Calculated properties

When K₂Ca₂Si₂O₇ (P-31m) is calculated with HSE, the theoretical band gap is 6.61 eV.

We ran HSE on HfZrTiTe6 (P3m1) and found that its theoretical band gap is 0.00 eV.

We ran HSE on Cs₂CrBr₆ (Fm-3m) and found that its theoretical band gap is 0.00 eV.

We ran HSE on CuHf4N3 (R-3m) and found that its theoretical band gap is 0.00 eV.

We ran HSE on AsO₂ (arsenic dioxide) (Pnma) and found that its theoretical band gap is 5.55 eV.

When double perovskite Ba₂MgMoO₆ is calculated with HSE, the theoretical band gap is 3.46 eV. When Ba2MgMoO6 (Fm-3m) is measured, the band gap is 2.7 eV (powder, diffuse reflectance).

When CaMg14FeO16 (P4/mmm) is calculated with HSE, the theoretical band gap is 3.68 eV.

When a random alloy of WTe0.733Se1.267 (P63/mmc) is calculated with HSE, the theoretical band gap is 1.45 eV.

We ran r²SCAN on LiCu3ZrSe4 (P-43m) and found that its theoretical band gap is 1.94 eV.

When CdI2-type germanium disulfide is calculated with optB86b-vdW, the theoretical band gap is 0.57 eV. Experiment gives GeS2 (amorphous, glass) an optical gap of 3.2 eV (approximate).

We ran r²SCAN on Hf₂TiGeC₄ (P3m1) and found that its theoretical band gap is 1.15 eV.

We ran PBEsol+DMFT on FeCoPtNi (Pmmm) and found that its theoretical band gap is 0.00 eV.

When ZrPdSi (Pnma) is calculated with r²SCAN, the theoretical band gap is 0.00 eV.

We ran MS1 on AgCu (I4₁/amd) and found that its theoretical band gap is 0.00 eV.

We ran HSE on RbAmS4 (P4/nbm) and found that its theoretical band gap is 1.31 eV.

We ran HSE on Ca₂CuF₆ (Cmce) and found that its theoretical band gap is 5.58 eV.

When C₂₄H₁₈N₆ (P-1) (under 0.5 GPa pressure) is calculated with HSE06+D3(BJ), the theoretical band gap is 0.49 eV.

We ran r²SCAN on Sr5Ta5O17 (Pnnm) and found that its theoretical band gap is 0.00 eV.

When Ca₂PuO₅ (C2/c) is calculated with r²SCAN, the theoretical band gap is 1.12 eV.

When Zr₂NiGe (P2₁/m) is calculated with vdW-DF-C09, the theoretical band gap is 0.00 eV.

When Sc2MgPd3 (P-3m1) is calculated with r²SCAN, the theoretical band gap is 0.00 eV.

We ran HSE on CsAl₅Sb₄Te₂ (I-4m2) and found that its theoretical band gap is 1.73 eV.

We ran HSE on K₂EuSi₄O₁₀F (P2₁/m) and found that its theoretical band gap is 4.22 eV.

When TlSeO₂F (P2₁/m) is calculated with HSE, the theoretical band gap is 3.75 eV.